DFT results

| crystal | space group | case | experiment | theory | remark | result |
|---|---|---|---|---|---|---|
| monoclinic AgInSeS | Cc | neutral missing sulfur atom, S-rich | - | r2SCAN+rVV10 | - | formation energy before geometry optimization 3.28 eV; change in total magnetization 0.0 μ_B |
| orthorhombic RbRhNp₂S₄ | Cmcm | - | - | r2SCAN | - | saturation magnetisation μ_0M_s 0.41 T; spin polarization P at the Fermi energy 52 % |
| AgZn2GaO4 | I-42m | Li on Zn's site, in equilibrium with the phases into which the crystal would decompose | - | r2SCAN with HSE06 band edges | - | ΔHf (EF = E_VBM + Eg/2) 0.60 eV |
| orthorhombic CsHoZnTe₃ | Cmcm | substitutional magnesium on the holmium site, in the growth that favours it most | - | r2SCAN+rVV10 with HSE06 band edges | further charges may be stable | defect formation energy ΔHD,q (q = +1, EF = EV) 0.94 eV; defect formation energy ΔHD,q (q = 0, EF = EV) 0.62 eV; defect formation energy ΔHD,q (q = -1, EF = EV) 0.90 eV |
| triclinic SbI₅Cl₆ | P1̄ | - | - | r2SCAN+rVV10 | - | energy separation between the two highest valence bands 0.10 eV |
| rock-salt europium monoselenide | Fm3̄m | - | formation enthalpy -450.4 kJ/mol, or -2.334 eV/atom (298 K) | RPBE | - | ΔEf -1.96 eV per atom |
| MgO2 | Pa-3 | - | density 3.3 g/cm³; MgO2 (Pa-3): optical gap 4.41 eV (nanostructure, UV-Vis absorption) | HSE06 | - | calculated minimum vertical gap between the valence and conduction bands 6.69 eV; mass density 3.31 g/cc; energy relative to the most stable decomposition products 143 meV per atom |
| triclinic C₁₄H₁₄N₄O₄ | P1̄ | +4.5% biaxial strain in the (100) plane | - | HSE06+BSE | - | Eb (lowest direct exciton) 2.766 eV |
| Sc2CoSi3 | Cm | - | - | r2SCAN | - | V/N 15.3 Å^3/atom |
| orthorhombic Ga₄PAs₂N | Amm2 | - | - | PBEsol | - | ΔEf -0.20 eV per atom |
| orthorhombic La₆Cu₅Ga | Cmmm | - | - | r2SCAN | - | intraband plasma frequency 3.56 eV; vF,rms 4.10 ×10⁵ m/s; figure of merit ρ0λ 17.4 ×10⁻¹⁶ Ω m²; lowest free-carrier plasma energy 3.47 eV; maximum Drude plasma frequency 3.61 eV; resistivity–mean free path product along the best axis 16.7 ×10⁻¹⁶ Ω m² |
| orthorhombic Ti₃PN | Cmcm | - | - | r2SCAN | - | unscreened free-electron (Drude) plasma energy 3.06 eV; minimum unscreened plasma energy over polarizations 2.25 eV; lowest-energy plasmon 7.25 eV; quasi-static Q_LSPR (−ε1/ε2) at 633 nm 0.10; opaque-surface solar absorptance α_sol 42 %; luminous transmittance T_lum for a 10 nm thin film 24 % |
| CaNiBN | P4/nmm | spin-orbit: if heavy | - | r2SCAN with the coupling to phonons | - | γ (r2SCAN, with SOC correction if any) 1.53 mJ/(mol K²) |
| tetragonal TiAgAu | P4/nmm | - | - | r2SCAN | - | ε2^inter(3 eV) 12; ε2^inter(5 eV) 6.2 |
| LiIn2CrCl6 | Fm-3m | - | - | r2SCAN+U | - | first-neighbor distance r(Cr–Cl) 2.36 Å; first-neighbor distance r(Li–Cl) 2.55 Å; first-neighbor distance r(In–Cl) 3.47 Å |
| monoclinic GeNbCl₆F₂ | C2/m | - | - | G0W0 from r2SCAN | - | calculated direct–fundamental quasiparticle gap difference (G₀W₀, electron–hole interaction neglected) 0.07 eV |